DFT results

Within r2SCAN, for the best-conducting or the mean polarisation, Ca2BrF2 [P4/nmm] is found to have a photon energy at which transitions between bands give an ε2 of 1 for the best-conducting or the mean polarisation of 5.25 eV and an energy of the lowest plasmon for the best-conducting or the mean polarisation of 1.62 eV.
Within r2SCAN, Pt3Cd [Pm-3m] is found to have a net magnetic moment of 0.00 μB per atom.
HfMoO4(TeO3) [P-1] was studied in r2SCAN+D4, where its net magnetic moment equals 0.00 μB per atom.
Within r2SCAN, Na2CuNbS4 [P-42m] is found to have a shear modulus of 6 GPa and a Young's modulus of 15 GPa.
Within LDA, rock-salt SnSe [Fm-3m] (remark: without LO-TO splitting) is found to have a highest zone-center phonon frequency of 46 cm⁻¹.
Experiment gives unstrained HfZn2 (Fd-3m) a volume of 16.34 Å³/atom (diffraction). C15 HfZn2 [Fd-3m] (under biaxial strain of +1.6% in the (001) plane) was studied in LDA, where its volume equals 15.2 Å³ per atom.
NaNiO2 [Pmmn] was studied in r2SCAN+rVV10, where its net magnetic moment equals 0.00 μB per atom.
Measurements on ZrCl3 (phase not stated) find a density of 3 g/cm³ (291 K). ZrCl3 [Pmmn] was studied in PBE0, where its calculated least direct gap equals 2.11 eV and its density equals 2.43 g/cm³.
Zr5AlSn3 [P6_3/mcm] was studied in r2SCAN, where its calculated band gap equals 0.00 eV.
Within r2SCAN, Hf2MoGe2 [P4/mbm] is found to have a net magnetic moment of 0.00 μB per atom.
Within r2SCAN, Ca4Mg2N3 [P-3m1] is found to have a volume of 19.4 Å³ per atom.
LaOI [P4/nmm] was studied in r2SCAN+D3, where its density equals 5.91 g/cm³ and its energy above competing phases equals -236 meV/atom.
In the lab, unstrained PdCu3 (Pm-3m) shows a volume of 12.56 Å³/atom (diffraction). Cu3Au-type PdCu3 (under biaxial strain of +1.6% in the (001) plane) was studied in CHGNet 0.3.0 (machine-learned potential), where its volume equals 12.9 Å³ per atom.
Within r2SCAN, Li6NiZn2Si3 [I-4m2] is found to have a width of the clear window above the lowest plasmon of 0.00 eV, a width of the hyperbolic range of photon energy of 0.00 eV, a chroma C* of 20, a lightness L* of 62, a redness a* of -8 and a yellowness b* of -19.
Within r2SCAN+rVV10, Cs2AgNbSe4 [Fddd] is found to have a density of 4.71 g/cm³ and a cohesive energy of 3.91 eV/atom.
ThNCl [P4/nmm] was studied in DD-r2SCANH with spin-orbit coupling, where its excess of the least direct gap over the band gap by DD-r2SCANH equals 0.32 eV.